DFT results

Q: What does r²SCAN give for V5N4 [#87]?
A: The rigidity modulus is 143 GPa and the modulus of elasticity in tension is 354 GPa.

Q: What does RPBE give for Ca2Cs2Cl5Br [#65]?
A: The computed band-gap energy is 5.4 eV.

Q: What does LDA give for wurtzite SiC (+2.4% uniaxial strain parallel to [0001])?
A: The strain energy per atom is 9.987 meV/atom and the tension-positive uniaxial stress is 13.05 GPa.

Task: estimate the GW (G0W0 from PBEsol) result for c-BN (under an applied pressure of 4 GPa).
Answer: computed Eg (direct) 11.13 eV
Experiment gives BN (hexagonal layered, P63/mmc) a smallest direct gap of 6.36 eV (film, 300 K, photocurrent excitation spectroscopy).